Simulation summary

Within DFT-PBEsol, Bi2Ru2O7 in Fd-3m is found to have a shear modulus of 99 GPa and a Young's modulus (Y) of 255 GPa.
Within HSE06+SOC, holes in BaScSe2F in P4/mmm is found to have a (S²σ/τ)_max at T = 300 K subject to abs(S) ≥ 100 μV/K of 3.7 ×10¹⁰ W/(m K² s) and a (S²σ/τ)_max at T = 600 K subject to abs(S) ≥ 100 μV/K of 17 ×10¹⁰ W/(m K² s).
Within r²SCAN+rVV10, SnGe3Te4 in R3m is found to have a κ_L along the highest-κ direction at 300 K (r2SCAN, BTE) of 2.51 W m⁻¹ K⁻¹.
Within r²SCAN+rVV10, Rb₂UZr₂Se₆ in C2/m is found to have a Zr–Se nearest-neighbor distance of 2.73 Å, a U–Se nearest-neighbor distance of 2.88 Å and a Rb–Se nearest-neighbor distance of 3.35 Å.
Within DFT-r2SCAN, strontium thioaluminate in Fddd is found to have a mean Bader basin volume V_Bader of Sr of 19.4 Å^3, a mean Bader basin volume V_Bader of Al of 5.2 Å^3 and a mean Bader basin volume V_Bader of S of 33.3 Å^3.
Within r²SCAN+rVV10, the RbSb(001) surface in P2₁2₁2₁ (19.1 Å thick layer) (remark: doubtful: it includes the strain energy of another functional's geometry) is found to have an E_surf of 0.2 J/m^2.
Ti2N2S in Cmc21 (+2% uniaxial strain along [001], other dimensions held) was studied in HISS, where its calculated smallest direct gap equals 2.549 eV.
Within DFT-r2SCAN, the point defect V_Mn (q = 0) in Mn₂Al₃ in P4₁32 (at the Mn-rich extreme) is found to have an energy of formation with atoms fixed at their unrelaxed positions of 1.22 eV and a change in total magnetic moment of 3.3 μ_B.
Mn6NiGaN2 in Fm-3m was studied in DFT-r2SCAN, where its cell volume per atom equals 12 A^3/atom.
Within DFT-r2SCAN, LaMg₂GaSi in I4mm is found to have a (ρλ)_max (worst transport axis) of 28.8 ×10⁻¹⁶ Ω m² and a transport spin polarization P_t of 21 %.
Cs₂NaLuH₆ in Fm3̄m was studied in PBEsol ΔSCF, scaled to measurement, where its estimated energy of the first Ce³⁺ 4f–5d absorption band equals 2.43 eV.
Within DFT-r2SCAN, HfTi₃N₄ in Pm3̄m is found to have an α_V/3 at 1000 K of 10.2 ppm/°C and an α_V/3 at 1300 K of 10.4 ppm/°C.
Fe₅NiSi₂ in P4̄m2 was studied in DFT-r2SCAN, where its average Bader charge of Fe equals 0.10 e, its average Bader charge of Ni equals -0.40 e and its average Bader charge of Si equals -0.05 e.
Within DFT-r2SCAN, Co₃Be₂Si in P3̄m1 is found to have a reflectance at a wavelength of 450 nm of 43 %, a reflectance at a wavelength of 550 nm of 53 %, a reflectance at a wavelength of 633 nm of 52 % and a reflectance at a wavelength of 650 nm of 52 %.
Within DFT-r2SCAN, matlockite-type lead fluorobromide is found to have a calculated minimum direct band gap of 2.97 eV.
SnGe in Cmc21 was studied in DFT-PBEsol, where its heat of formation equals 0.3 eV/atom.
NbFe₄In in F4̄3m was studied in DFT-r2SCAN, where its Nb atomic magnetic moment μ(Nb) equals -1.10 μ_B, its Fe atomic magnetic moment μ(Fe) equals 2.52 μ_B and its In atomic magnetic moment μ(In) equals -0.07 μ_B.
Nb6IrSb in Pm-3 was studied in DFT-r2SCAN, where its n(Nb 4d) per atom summed over filled states equals 4.3, its occupied Nb 4d band centre relative to E_F equals -2.29 eV, its n(Ir 5d) per atom summed over filled states equals 7.7, its occupied Ir 5d band centre relative to E_F equals -3.44 eV, its n(Sb 5s) per atom summed over filled states equals 1.3 and its occupied Sb 5s band centre relative to E_F equals -11.07 eV.
C₁₁H₁₇NO in C2 was studied in DFT-r2SCAN, where its non-SOC r2SCAN band gap equals 4.02 eV.
Mg₂GaAl in P2₁/m was studied in DFT-r2SCAN, where its imaginary part of the interband dielectric function at 0.5 eV equals 18, its imaginary part of the interband dielectric function at 0.75 eV equals 9.5, its imaginary part of the interband dielectric function at 1 eV equals 8.0, its imaginary part of the interband dielectric function at 1.25 eV equals 8.6, its imaginary part of the interband dielectric function at 1.5 eV equals 13 and its imaginary part of the interband dielectric function at 2 eV equals 44.
Er₃GaS₆ in Cmc2₁ (at T = 300 K) was studied in DFT-r2SCAN, where its force from third-order IFCs as % of that from second-order IFCs at classical thermal displacements equals 18, its percentage share of four-phonon interactions in the scattering of heat-conducting phonons equals 6 and its coherences' conductivity κ_C as a percentage of total lattice thermal conductivity equals 6.
Hf₂Pt₃Ni₃ in Pmmm was studied in rev-vdW-DF2 (remark: doubtful: it includes the strain energy of another functional's geometry), where its heat of formation equals -0.9 eV/atom.
Within DFT-r2SCAN, Ba₂SrMg₉ in R3̄m is found to have a volume-specific absorption cross-section σ_abs/V of a small sphere in H₂O (400–700 nm) of 22 μm²/μm³ and a volume-specific absorption cross-section σ_abs/V of a small sphere in H₂O (700–1350 nm) of 5.0 μm²/μm³.
Y₂Ni₃RuGa₄ in P4̄m2 was studied in DFT-r2SCAN (remark: metallic, and in good metals electrons carry most of the heat), where its B/G equals 3.09, its longitudinal elastic wave velocity (v_l) equals 4.92 km/s, its transverse wave speed c_T equals 2.34 km/s, its mean sound velocity v_m equals 2.63 km/s, its Debye temp. equals 308 K and its κ_ph,min equals 0.83 W m⁻¹ K⁻¹.
Within DFT-r2SCAN, SrPt₂Zn₅ in Immm is found to have a reflectance at a wavelength of 450 nm of 64 %, a reflectance at a wavelength of 550 nm of 70 %, a reflectance at a wavelength of 633 nm of 70 % and a reflectance at a wavelength of 650 nm of 71 %.
Within DFT-r2SCAN, HfPd₂Au₄ in C2/m is found to have a calculated energy gap of 0.0 eV.
Within DFT-r2SCAN, BaBeSiO4 in Cm is found to have a refractive index with the optical electric field at polar angle 44° from the z-axis and azimuthal angle 180° from the x-axis of 1.664, a refractive index with the optical electric field at polar angle 46° from the z-axis and azimuthal angle 0° from the x-axis of 1.687 and a n_b of 1.690.
Li4Nb3V3Sb2O16 in Cm was studied in r²SCAN+U, where its valence band effective density of states N_v at 300 K equals 1.1e+21 cm^-3, its VB1–VB2 splitting in the spin channel of the VBM equals 0.18 eV and its energy distance to the opposite-spin VBM equals 0.01 eV.
MgLu₂O₄ in Cmce was studied in DFT-HSE06, where its heat of formation equals -3.3 eV/atom.
La₃Ru₂Sn₇ in Cmmm was studied in DFT-r2SCAN, where its unscreened Drude plasma energy equals 2.88 eV, its minimum Drude plasma frequency over polarization directions equals 2.07 eV, its lowest plasmon excitation energy equals 13.80 eV, its solar absorptance α_s (opaque) equals 46 %, its luminous transmittance of a 10 nm thick film equals 25 % and its spectral width of the hyperbolic regime equals 0.00 eV.
Dion–Jacobson layered perovskite CsLaNb₂O₇ was studied in DFT-r2SCAN, where its elastic stiffness C11 equals 239 GPa, its elastic stiffness C12 equals 17.0 GPa, its elastic stiffness C13 equals 48.6 GPa, its elastic stiffness C33 equals 92.3 GPa, its elastic stiffness C44 equals 26.8 GPa and its elastic stiffness C66 equals 61.5 GPa.
Within DFT-r2SCAN, YTiIr₂Ga in I4̄m2 is found to have a reflectance at a wavelength of 450 nm of 52 %, a reflectance at a wavelength of 550 nm of 54 %, a reflectance at a wavelength of 633 nm of 45 % and a reflectance at a wavelength of 650 nm of 45 %.